Within MACE-MPA-0 (machine-learned potential), Al3InS6 [R3] is found to have a volume of 19 Å³ per atom. Within HSE, Bi2LaAlO6 [R3] is found to have a volume of 15 Å³ per atom. Heusler ScPd2Sn (uniaxially strained by +3% along [001]) was studied in GGA-PBEsol, where its volume equals 17 Å³ per atom. When unstrained ScPd2Sn (Fm-3m) is measured, the volume is 17.19 Å³/atom (diffraction). Within r²SCAN, YTi4N5 [P63/mmc] is found to have a volume of 10 Å³ per atom. LiIn2SbTe2 [I-4m2] was studied in GGA-PBEsol, where its volume equals 33 Å³ per atom. Within r²SCAN, Pd4Au5In [P-1] is found to have a volume of 17 Å³ per atom. La2YSc [Pmmm] was studied in r²SCAN, where its volume equals 33 Å³ per atom. In5Ga2Sb5As2 [R3m] (P = 3 GPa) was studied in GGA-PBEsol, where its volume equals 29 Å³ per atom. HfZr7N8 [Fm-3m] was studied in r²SCAN, where its volume equals 12 Å³ per atom. Mo (uniaxially strained by -1.2% along [001]) was studied in PET-MAD-S 1.6 (machine-learned potential), where its volume equals 16 Å³ per atom. When unstrained Mo (Im-3m) is measured, the volume is 15.59 Å³/atom (diffraction). MgSnCl6 [R-3] was studied in r2SCAN-L, where its volume equals 23 Å³ per atom. Pu(HF2)F3 [C2/c] was studied in r2SCAN+rVV10, where its volume equals 14 Å³ per atom. NaLiSr2H6 [Fm-3m] was studied in r²SCAN, where its volume equals 12 Å³ per atom. Within GGA-PBEsol, Ru2CuAl [Pmmm] is found to have a volume of 13 Å³ per atom. Ta4CuIrAl4 [Amm2] was studied in r²SCAN, where its volume equals 16 Å³ per atom. Within HISS, V2TaSn [Cmcm] is found to have a volume of 16 Å³ per atom. Within HSE, CaCo2SiGa [I4mm] is found to have a volume of 16 Å³ per atom. Within r²SCAN, FeNi4N [Cmmm] is found to have a volume of 10 Å³ per atom. Within r²SCAN, InS [Pnnm] is found to have a volume of 25 Å³ per atom. Experiment gives it a volume of 23.29 Å³/atom (diffraction). CsSc12Si2Te12 [P2/m] was studied in r2SCAN+rVV10, where its volume equals 28 Å³ per atom. Within r²SCAN, La2Fe17C2 [C2/m] is found to have a volume of 13 Å³ per atom. Within r2SCAN+rVV10, SrC2 [C2/m] is found to have a volume of 19 Å³ per atom. Measurements on SrC2 (I4/mmm) find a volume of 19.09 Å³/atom (diffraction). IrSnBi [F-43m] was studied in r²SCAN, where its volume equals 23 Å³ per atom. Within r²SCAN, Ti2V2Zn [I4/mmm] is found to have a volume of 15 Å³ per atom.